First-principles data

DFT-r2SCAN predicts that MnPuO4(OH)2 [Cm] has a site-projected magnetic moment of Mn of 2.43 μB and a site-projected magnetic moment of Pu of 2.04 μB.

DFT-r2SCAN gives NiPt [C2/m] a site-projected magnetic moment of Ni of 0.95 μB and a site-projected magnetic moment of Pt of 0.39 μB. Measurements on Ni0.5Pt0.5 (alloy, Fm-3m) find an ordered moment of 0.28 μB (for Ni, magnetic diffuse neutron scattering) and an ordered moment of 0.17 μB (for Pt, magnetic diffuse neutron scattering).

r2SCAN+U predicts that rhombohedral CdCrF6 [R-3, rhombohedral] has a site-projected magnetic moment of Cr of 1.64 μB.

r2SCAN+U+rVV10 gives monoclinic Tl2AgMnBr6 [C2/m, monoclinic] a site-projected magnetic moment of Ag of -0.18 μB and a site-projected magnetic moment of Mn of 4.28 μB.

r2SCAN+U+rVV10 gives monoclinic CsTl2MnI8 [P2/m, monoclinic] a site-projected magnetic moment of Mn of 4.52 μB.

DFT-r2SCAN gives MnPd4Cu4 [I4/mmm] a site-projected magnetic moment of Mn of 3.97 μB, a site-projected magnetic moment of Pd of 0.10 μB and a site-projected magnetic moment of Cu of 0.04 μB.

r2SCAN+U gives monoclinic RbLiPuO3 [P2_1/m, monoclinic] a site-projected magnetic moment of Pu of 3.50 μB.

DFT-r2SCAN predicts that orthorhombic TiMo2Cr2 [Cmcm, orthorhombic] has a site-projected magnetic moment of Ti of -0.27 μB.

DFT-r2SCAN gives tetragonal Co4Ni5 [I4/mmm, tetragonal] a site-projected magnetic moment of Co of 1.98 μB.

DFT-r2SCAN gives Cr2Pt8P [P4/mmm] a site-projected magnetic moment of Cr of 3.16 μB and a site-projected magnetic moment of P of -0.03 μB.

r2SCAN+U predicts that Rb3NpGe2O8 [C2/m] has a site-projected magnetic moment of Np of 1.82 μB.

r2SCAN+rVV10 predicts that rhombohedral Na2LiGdBr6 [R3, rhombohedral] has a site-projected magnetic moment of Gd of 6.97 μB.